α-F2HK (space group I4/mcm) by DFT-PBEsol → isotropically averaged linear thermal expansion coefficient (TEC) at 300 K 47.63 10⁻⁶/K, linear thermal expansivity normal to the c-axis at 300 K 41.90 10⁻⁶/K, c-axis coefficient of thermal expansion (CTE) at 300 K 59.08 10⁻⁶/K, Grüneisen γ(300 K) 1.892, constant-pressure heat capacity at 300 K 75.68 J/(mol K), entropy at 298.15 K 102.56 J/(mol K) [observed: heat capacity = 76.82 J/(mol K) (tetragonal, 298 K), standard entropy = 104.3 J/(mol K) (298.15 K, evaluated compilation)]
AgMg2Rh (space group Fm-3m) by PET-OMAD-S (machine-learned potential) → isotropically averaged linear thermal expansion coefficient (TEC) at 300 K 16.86 10⁻⁶/K, Grüneisen γ(300 K) 1.961, constant-pressure heat capacity at 300 K 95.44 J/(mol K), entropy at 298.15 K 132.92 J/(mol K)
Cs2KIrCl6 (space group Fm-3m), element: Cs by a learned potential, harmonic, at constant volume, on a structure that the potential relaxed and DFT didn't → lattice specific heat C_v at 298 K (harmonic phonons, ML potential) 235 J/(mol K)
InVO4 (space group Cmcm) by PBEsol, harmonic, at constant volume → PBEsol harmonic phonon heat capacity C_V at 298 K 111.0 J/(mol K)
Au4K3 (space group R-3m) by a learned potential, harmonic, at constant volume, on a structure that the potential relaxed and DFT didn't → lattice specific heat C_v at 298 K (harmonic phonons, ML potential) 170.8 J/(mol K)
Li8SrSi (space group R-3m), element: Sr by PET-MAD, harmonic, at constant volume, on a structure that the potential relaxed and DFT didn't → lattice specific heat C_v at 298 K (harmonic phonons, ML potential) 221 J/(mol K)
Zr2Cu6P5 (space group R-3m) by PBEsol, harmonic → upper bound over lower bound of the lowest phononic bandgap from DFT-PBEsol (taken as 1 without a gap) 1.36, ZPE (PBEsol) 39.3 meV per atom, harmonic lattice entropy at 298 K from PBEsol phonons 377 J/(mol K)
O2SSeZr2 (space group P4mm), temperature: 300 by self-consistent phonons (a learned potential corrected by PBEsol, on DFT's structure as the potential relaxed it when warm) → F_vib(300 K) from SCPH with a PBEsol-corrected MLIP 23.5 meV per atom, lattice vibrational contribution to the entropy at 300 K within SCPH on a PBEsol-corrected potential 132.0 J/(mol K), lowest dynamically stable temperature from SCPH with a PBEsol-corrected potential 0.0 K
brannerite-type O6V2Zn (space group C2/m), temperature: 300 by self-consistent phonons (a learned potential corrected by PBEsol, on DFT's structure as the potential relaxed it when warm) → lattice vibrational contribution to the entropy at 300 K within SCPH on a PBEsol-corrected potential 171.9 J/(mol K)
SiSn3Zr5 (space group P6_3/mcm) by a learned potential, quasi-harmonic to first order, at constant pressure, on a structure that the potential relaxed and DFT didn't → C_p at 300 K (MLIP) 213.3 J/(mol K)
CaGaHSi (space group P3m1) by DFT-PBEsol → min. optical phonon freq. at Γ (imag. as negative) 161.1 cm^-1, isotropically averaged linear thermal expansion coefficient (TEC) at 300 K 14.32 10⁻⁶/K, linear thermal expansivity normal to the c-axis at 300 K 9.202 10⁻⁶/K, c-axis coefficient of thermal expansion (CTE) at 300 K 24.56 10⁻⁶/K, Grüneisen γ(300 K) 1.219, constant-pressure heat capacity at 300 K 76.04 J/(mol K)
I16Pb7Pt (space group P-1), element: Pt by r2SCAN+rVV10, harmonic, at constant volume → harmonic heat capacity C_V at 298 K (r2SCAN) 593 J/(mol K)
AlCsO4Si (space group F-43m), temperature: 300 by self-consistent phonons (a learned potential corrected by r2SCAN, on DFT's structure as the potential relaxed it when warm) → F_vib(300 K, SCPH, r2SCAN-corrected MLIP) 52.9 meV per atom, lattice vibrational entropy at T = 300 K (SCPH, ML force field corrected to r2SCAN) 135.8 J/(mol K), lowest temperature of dynamical stability from SCPH with an r2SCAN-corrected MLIP 0.0 K
ordered Na0.5Li0.5AlSe2 (space group I-4) by a learned potential, harmonic, on a structure that the potential relaxed and DFT didn't → upper-to-lower edge frequency ratio of the lowest phonon band gap (machine-learning potential, 1 if no gap) 1.12, E_ZP (ML potential) 38.4 meV per atom, vibrational entropy at 298 K from a machine-learning potential 127.6 J/(mol K)
B2 MgTl (space group Pm-3m) by DFT-PBEsol → isotropically averaged linear thermal expansion coefficient (TEC) at 300 K 28.61 10⁻⁶/K, Grüneisen γ(300 K) 1.961, constant-pressure heat capacity at 300 K 51.72 J/(mol K), entropy at 298.15 K 97.48 J/(mol K)
BGa2LaTc2 (space group P4/mmm), at: A by a learned potential, harmonic, on a structure that the potential relaxed and DFT didn't → upper-to-lower edge frequency ratio of the lowest phonon band gap (machine-learning potential, 1 if no gap) 1.26, E_ZP (ML potential) 43.3 meV per atom, vibrational entropy at 298 K from a machine-learning potential 171.0 J/(mol K), frequency of the lowest phonon branch at A calculated with a machine-learned force field (negative values denote imaginary frequencies) 84 cm^-1
wurtzite BeO (space group P63mc) by DFT-PBEsol → min. optical phonon freq. at Γ (imag. as negative) 323.6 cm^-1, isotropically averaged linear thermal expansion coefficient (TEC) at 300 K 4.343 10⁻⁶/K, linear thermal expansivity normal to the c-axis at 300 K 4.515 10⁻⁶/K, c-axis coefficient of thermal expansion (CTE) at 300 K 3.998 10⁻⁶/K, Grüneisen γ(300 K) 0.910, constant-pressure heat capacity at 300 K 25.88 J/(mol K) [observed: linear thermal expansion coefficient = 7.6 10⁻⁶/K (298 to 973 K, 100% BeO ceramic), linear thermal expansion coefficient = 7.8 10⁻⁶/K (in the basal plane, 301 to 747 K), linear thermal expansion coefficient = 7.3 10⁻⁶/K (along c, 293 to 793 K, X-ray powder diffraction), Grüneisen parameter = 1.27 (bromellite, 298 K), heat capacity = 6.11 cal/(mol K) (α, 298 K)]
AgCd (space group Pnma) by PET-OMAD, quasi-harmonic to first order, at constant pressure (on a structure that the potential relaxed and DFT didn't) → C_p at 300 K (MLIP) 49.0 J/(mol K)
HfN (space group P6_3/mmc) by PBEsol with the coupling to phonons → Sommerfeld constant γ 1.48 mJ/(mol K²) [observed: HfN (Fm-3m): Sommerfeld coefficient = 2.72 mJ/(mol K²) (nearly stoichiometric composition)]
Al3NiRu2 (space group P-3m1) by PET-OMAD-S (machine-learned potential) → isotropically averaged linear thermal expansion coefficient (TEC) at 300 K 8.762 10⁻⁶/K, Grüneisen γ(300 K) 1.750, constant-pressure heat capacity at 300 K 133.32 J/(mol K), entropy at 298.15 K 141.84 J/(mol K)
galena (PbS) (space group Fm-3m) by DFT-PBEsol → isotropically averaged linear thermal expansion coefficient (TEC) at 300 K 20.62 10⁻⁶/K, Grüneisen γ(300 K) 2.349, constant-pressure heat capacity at 300 K 50.46 J/(mol K), entropy at 298.15 K 89.88 J/(mol K) [observed: linear thermal expansion coefficient = 19 10⁻⁶/K (galena, 300 K), Grüneisen parameter = 2.5 (powder, 300 K, thermodynamic), heat capacity = 49.4 J/(mol K), standard entropy = 91.2 J/(mol K) (298.15 K, evaluated compilation)]
ordered Ba0.25Sr0.75F2 (space group Pm-3m) by PET-OMAD-S (machine-learned potential) → isotropically averaged linear thermal expansion coefficient (TEC) at 300 K 19.37 10⁻⁶/K, Grüneisen γ(300 K) 1.730, constant-pressure heat capacity at 300 K 70.80 J/(mol K), entropy at 298.15 K 87.27 J/(mol K)
BaS2Sn (space group P2_1/c) by PBEsol, harmonic, at constant volume → PBEsol harmonic phonon heat capacity C_V at 298 K 94.8 J/(mol K)
Ag2CaLu2S5 (space group C2/m) by a learned potential, harmonic, at constant volume, on a structure that the potential relaxed and DFT didn't → lattice specific heat C_v at 298 K (harmonic phonons, ML potential) 233 J/(mol K)